compound, space group, case, functional, remark, result, experiment
tetragonal KAu2As (potassium gold arsenide), I-42d, -, SCAN, -, direction-averaged hole mass mh (harmonic mean) 0.285 m₀, -
RbKMg2H6, P4/mmm, -, r2SCAN, -, Rb-site Vzz -0.078 ×10²¹ V/m²; electric field gradient asymmetry η at the rubidium nucleus 0.00; magnitude of CQ(Rb) 0.252 MHz; highest nuclear quadrupole resonance frequency of rubidium 0.126 MHz; K-site Vzz 0.031 ×10²¹ V/m²; electric field gradient asymmetry η at the potassium nucleus 0.00, -
rock-salt InSe, Fm-3m, "(100) surface, ending in InSe over InSe", r2SCAN, -, E_surf 0.26 J/m2, -
wurtzite gallium mononitride, -, Al–H complex (Al_Ga–H_i), HSE06, -, (-/+) level relative to the valence band maximum 2.77 eV; (-/+) level's depth below the conduction band minimum 0.43 eV, -
Nb1.167V3.833Se4, I4/m, statistically disordered mixed crystal, r2SCAN, -, average magnitude of the local V spin moment (atomic spheres) 1.70 μB; average magnitude of the local Nb spin moment (atomic spheres) 0.31 μB, -
orthorhombic MnRhZn4 intermetallic, Immm, -, r2SCAN, -, dNN(Zn–Zn) 2.41 Å; shortest Mn–Rh bond length 2.67 Å, -
monoclinic Co2Ni3Rh intermetallic, C2/m, -, r2SCAN, -, Rh-site Vzz -1.13 ×10²¹ V/m²; electric field gradient asymmetry η at the rhodium nucleus 0.75, -
Nb3Ni, Pm-3n, -, HSE06, -, theoretical band gap Eg 0.00 eV, -
orthorhombic dicalcium stannate (Ca2SnO4), Pbam, -, PET-MAD-S 1.6 (machine-learned potential), -, cell volume per atom 13.0 Å³ per atom, volume = 13.02 Å³/atom (diffraction)
orthorhombic Sc3 Se2 Si1, Immm, -, PBEsol, -, magnetic moment 0.00 Bohr magnetons per atom, -
triclinic Li6Ir2O7 (lithium iridium oxide), P-1, -, r2SCAN, -, conduction-band effective mass 4.20 m₀, -
Na2LiInF6, P21/c, -, r2SCAN, -, magnitude of CQ(Li) 0.045 MHz; highest nuclear quadrupole resonance frequency of lithium 0.023 MHz; In-site Vzz 2.05 ×10²¹ V/m²; electric field gradient asymmetry η at the indium nucleus 0.47; magnitude of CQ(In) 38.3 MHz; highest nuclear quadrupole resonance frequency of indium 6.27 MHz, -
Fe3Co2, P4/mmm, -, r2SCAN+SOC, -, κ (magnetic hardness) 0.12; spin part of the magnetisation 2.46 T, "Fe3Co2 (Im-3m): saturation magnetisation = 2.45 T (film, electrodeposited with 3 g/L reducer additive, unannealed, under 0.8% boron, VSM)"
monoclinic TaPd3Au4 intermetallic, C2/m, -, r2SCAN, -, resistivity–mean free path product along the worst axis 22.9 ×10⁻¹⁶ Ω m², -
Y6Ge2Te3Se, C2/m, -, HSE06, -, theoretical band gap Eg 0.00 eV, -
tetragonal ordered Hf0.5Ti0.5Zr2Ga2, P4/m, -, r2SCAN, doubtful, c 3.784 Å, -
tetragonal dysprosium oxide telluride (Dy2O2Te), I4/mmm, conduction electrons, HSE06, -, maximum power factor per unit relaxation time (PF/τ) at 300 K 11 ×10¹⁰ W/(m K² s); maximum power factor per unit relaxation time (PF/τ) at 600 K 22 ×10¹⁰ W/(m K² s); maximum power factor per unit relaxation time (PF/τ) at 900 K 32 ×10¹⁰ W/(m K² s), -
CuRh2O4, I41/amd, "neutral Cu vacancy, Cu-rich", r2SCAN, -, defect formation energy without geometry optimisation 1.94 eV; variation of the total magnetic moment 1 μB, -
orthorhombic Co3RhPt4 intermetallic, Pmma, -, r2SCAN, -, magnetic moment 1.08 Bohr magnetons per atom, -
cubic Rb2NbCl6 (rubidium niobium chloride), Fm-3m, "(1 1 1) surface plane, 11.5 Å thick layer", r2SCAN, -, theoretical band gap Eg 0.00 eV, -
C17H12BrFN2O2, P-1, -, r2SCAN+SOC, -, r2SCAN band gap with spin-orbit coupling 2.19 eV, -
orthorhombic Cd1 Li2 O4 Si1, Pmn2_1, holes, HSE06+SOC, -, thermopower at 600 K for a doping level of 1e+18 cm⁻³ 809 uV/K; thermopower at 600 K for a doping level of 1e+19 cm⁻³ 610 uV/K; thermopower at 600 K for a doping level of 1e+20 cm⁻³ 412 uV/K; thermopower at 600 K for a doping level of 1e+21 cm⁻³ 218 uV/K, -
C10H15AuClOP, P-1, -, r2SCAN+rVV10, -, mean net atomic charge of Au from Bader analysis 0.04 e; mean net atomic charge of H from Bader analysis 0.08 e; mean net atomic charge of C from Bader analysis -0.14 e; mean net atomic charge of P from Bader analysis 2.24 e; mean net atomic charge of O from Bader analysis -1.42 e; mean net atomic charge of Cl from Bader analysis -0.58 e, -
Cmcm Ta3N5(001) covered by Cmcm Gd3NbO7(100), -, -, r2SCAN+rVV10, -, W_sep 2.31 J/m2; shortest interfacial contact distance 2.01 Å; dipole-induced potential shift at the interface -2.50 eV, -